Fe2(SeO3)3 (P63/m): calculated and measured properties

Lattice constant c: calculated: revTPSS 7.385 Å; AM05 7.391 Å; revPBE 7.598 Å; PBEsol 7.331 Å; HSE06 7.375 Å; optB86b-vdW 7.373 Å; vdW-DF-cx 7.349 Å; r2SCAN+D4 7.33 Å; PBE0 7.369 Å; RPBE 7.629 Å; PBE 7.487 Å; r2SCAN 7.36 Å; vdW-DF2 7.593 Å; LAK 7.41 Å | measured: 7.326 Å (293 K, diffraction)
Volume: calculated: AM05 14.83 Å³/atom; PBE0 14.73 Å³/atom; revPBE 16.37 Å³/atom; PBEsol 14.2 Å³/atom; r2SCAN+U 14.38 Å³/atom; HSEsol 14.02 Å³/atom; PBE 15.36 Å³/atom; rev-vdW-DF2 14.15 Å³/atom; LAK 14.44 Å³/atom; optB88-vdW 14.21 Å³/atom; r2SCAN 14.3 Å³/atom; optB86b-vdW 14.05 Å³/atom; HSE06 14.76 Å³/atom; vdW-DF2 15.38 Å³/atom | measured: 14.04 Å³/atom (293 K, diffraction)
Lattice constant a: calculated: vdW-DF-cx 7.852 Å; optB86b-vdW 7.85 Å; r2SCANh 7.918 Å; r2SCAN+D4 7.838 Å; BEEF-vdW 8.139 Å; revPBE 8.347 Å; optB88-vdW 7.876 Å; PBE 8.145 Å; PBE0 8.038 Å; HSE06 8.045 Å; r2SCAN 7.925 Å; AM05 8.054 Å; PBEsol 7.913 Å; r2SCAN0 7.906 Å | measured: 7.872 Å (293 K, diffraction)